Crystal & Space group & Case & Theory & Remark & Result & experiment \\
\hline
YWN₃ & C2/c, #15 & (11-1) surface, outermost layer W, subsurface YN & r2SCAN & - & surface energy σ 1.87 J/m² & - \\
Tl₂AgScCl₆ & I4/m, #87 & - & r2SCAN & - & r²SCAN bandgap excluding SOC 3.31 eV & - \\
Ca5P8 & C2/m & - & LAK & doubtful: it includes the strain energy of another functional's geometry & ΔE_f -1.04 eV per atom & - \\
Ba₄O₃ & P-43m, #215 & fluorine at the oxygen position & r2SCAN+rVV10 with HSE06 band edges & - & zero-phonon energy for electron capture at a centre of charge +1 0.25 eV; lattice reorganization energy λ (e⁻ capture, initial q = +1) 0.25 eV; mean phonon energy of the q → q − 1 electron-capture transition with q = +1 16 meV; Huang–Rhys factor S (lower bound, electron capture, q = +1) 15.3; classical barrier for nonradiative electron capture in the +1 charge state 0.00 eV & - \\
ordered Zr₀.₇₅Ti₀.₂₅Au & P4mm, #99 & - & r2SCAN & - & electric field gradient V_zz at Ti 2.16 ×10²¹ V/m²; η_Q(Ti) 0.00; magnitude of the Ti quadrupole coupling constant 12.9 MHz; highest-frequency Ti NQR line 2.76 MHz & - \\
Zr4NiGa & P4/mcc & (101) surface, 4.1 Å film & LDA & doubtful: it includes the strain energy of another functional's geometry & surface energy σ 1.95 J/m² & - \\
Sr₂RuGa₃ & P6₃/mmc, #194 & - & r2SCAN & - & intraband plasma frequency 3.02 eV; v_F,rms 3.66 ×10⁵ m/s; ρλ 21.3 ×10⁻¹⁶ Ω m²; plasma frequency along the direction where it is lowest 2.84 eV; maximum plasma frequency 3.11 eV; best-axis ρλ 21.2 ×10⁻¹⁶ Ω m² & - \\
Pd₃Cd & I4/mmm, #139 & - & r2SCAN & - & L* 82; a* value 0.00; yellowness (b*) 5; C*_ab 5 & - \\
SiSe₂ & P2₁/c, #14 & - & HSE06+D3 & - & average volume per atom 27.7 Å³/atom & SiSe2 (Ibam): volume = 28.25 Å³/atom (diffraction) \\
amorphous Ta63Zr37 & - & - & r2SCAN & a learned potential made the glass; some cells are partly ordered & 300 K resistivity by the Kubo-Greenwood (KG) method 139 uOhm cm & - \\
Li₂WO₃(TeO₃) & P2₁/c, #14 & - & r2SCAN & - & rms displacement of Te along the a axis at 298 K 0.073 Å; rms displacement of Te along the b axis at 298 K 0.084 Å; rms thermal displacement of Te atoms parallel to c at 298 K 0.080 Å; rms displacement of O along the a axis at 298 K 0.098 Å; rms displacement of O along the b axis at 298 K 0.105 Å; rms thermal displacement of O atoms parallel to c at 298 K 0.102 Å & - \\
CsCdCl3 & P63/mmc & on the lattice of FrCdCl3 & r2SCAN & without LO-TO splitting & top zone-centre optical mode 247 cm-1 & - \\